Crystal	Space group	Case	experiment	Theory	Remark	Result
fluorite-type terbium(IV) oxide	-	4f electrons in the valence	formation enthalpy = -971.4 kJ/mol (powder, solution calorimetry on a series of terbium oxides)	RPBE	-	formation energy -2.84 eV/atom
V7Sn	I4/mmm	-	-	r2SCAN meta-GGA	the magnetic order is undecided	largest atomic moment 1.13 μB; magnetisation 0.07 T; size of the spin polarisation at Fermi level 4 %; lead of parallel spins over the best other order -19 meV per magnetic atom
In(101) on MoB2(10−14)	-	-	-	r2SCAN+rVV10	-	work of separation 1.90 J/m²; work of adhesion (at most twice the metal's surface energy) 1.03 J/m²; contact angle 0 degrees; spacing 2.21 Å
hexagonal SrTa4O11(11-20) covered by rhombohedral Ti8C5(0001)	-	-	-	r2SCAN+rVV10 with HSE06 band edges	this method failed a lab check: a barrier's change between two metals on one substrate	electron barrier 0.49 eV; hole barrier 4.42 eV
CuCr3O8	C2/m	-	-	r2SCAN+U	-	site moments (Cu) -0.20 μB
CoPdTeO6	P-31c	-	-	r2SCAN+U	-	electrons per atom (filled shells, Te 5p) 1.2; band centre from the valence band top (filled shells, Te 5p) -6.00 eV; electrons per atom (filled shells, O 2p) 5.0; band centre from the valence band top (filled shells, O 2p) -3.30 eV
TaAu5	Cmmm	-	-	SCAN+rVV10	-	volume 17.0 Å³/atom
cubic SnTe(111)/cubic GaAs(111)A heterojunction, fit 3	-	-	-	r2SCAN+rVV10 with HSE06 band edges	-	valence offset (film less substrate) 0.403 eV; conduction offset (film less substrate) -0.648 eV
HfTi2Ni2Pd2As4	Pm	-	-	HSE06 + spin-orbit coupling	-	undoped conductivity over relaxation time (third, 300 K) 7.6 ×10¹⁸ per Ω m s; undoped conductivity over relaxation time (third, 600 K) 8.3 ×10¹⁸ per Ω m s; undoped conductivity over relaxation time (third, 900 K) 9.6 ×10¹⁸ per Ω m s
LuBiO4	P21/c	-	-	HSE06 hybrid DFT	-	electronic permittivity 4.97; refractive index 2.23; birefringence 0.096; reflectance below the gap 0.145; electronic polarisability 10.7 Å³ per formula unit
Sn3Si6C	Imm2	-	-	PET-OMat-S (machine-learned potential)	-	volume 22.2 Å³/atom
CsInUBr6	P-31c	-	-	r2SCAN+U	-	mean Bader charge (Cs) 0.89 e; mean Bader charge (In) 0.78 e; mean Bader charge (U) 2.26 e; mean Bader charge (Br) -0.65 e
Tb2RhAl3 (21-30)	P63/mmc	-	-	r2SCAN meta-GGA	-	surface energy 1.41 J/m2
ZnMnAsO	P4/nmm	point defect O_{i}^{0}, 32-atom cell	-	DFT (PBEsol)	-	density of states within about 0.4 eV of the Fermi level 0.392 states/eV per atom; spin polarisation near the Fermi level -1.07 %; largest spin moment on one atom 3.600 μB
NaMnPuBr6	P-31c	-	-	r2SCAN+U+rVV10 shifted to the HSE06 gap	-	refractive index at 589 nm (across c) 1.83; refractive index at 589 nm (along c) 1.79
C9H5CrFO3	P21/c	-	-	r2SCAN+rVV10	-	energy above hull 417 meV/atom; cohesive energy 5.35 eV/atom; density 1.85 g/cm³
BeAg2SnS4	I-42m	-	-	r2SCAN0	-	calculated widest gap near the Fermi level 2.535 eV; calculated gap between filled and empty levels 2.535 eV
chalcopyrite zinc tin nitride	I-42d	-	-	r2SCAN meta-GGA	-	vibrational free energy (50 K) 66 meV/atom; vibrational free energy (100 K) 65 meV/atom; vibrational free energy (200 K) 54 meV/atom; vibrational free energy (298 K) 37 meV/atom; vibrational free energy (600 K) -52 meV/atom; vibrational free energy (1000 K) -226 meV/atom
KNaS	Pnma	N on S's site, in the growth that favours it most	-	r2SCAN with HSE06 band edges	-	formation energy with Fermi level in mid gap 2.49 eV
Na2PbI4	Cmmm	-	-	r2SCAN+rVV10	-	electron mass (along c) 0.27 m_e; electron mass (along b) 0.81 m_e; electron mass (along a) 0.92 m_e
CoZn	I41/amd	-	-	r2SCAN meta-GGA	-	formation energy 0.05 eV/atom
Pd2ZrSn	Fm-3m	-	-	r2SCAN meta-GGA	-	wavelength (dip in reflectance) 390 nm; reflectance (dip in reflectance) 40 %
SrO2	Immm	at 10 GPa	-	HSE06+BSE	-	binding energy of the lowest direct exciton 1.828 eV; refractive index at 589 nm with excitons 1.813
Pt on BeTe(001)	-	-	-	r2SCAN meta-GGA	-	interface energy -0.76 J/m²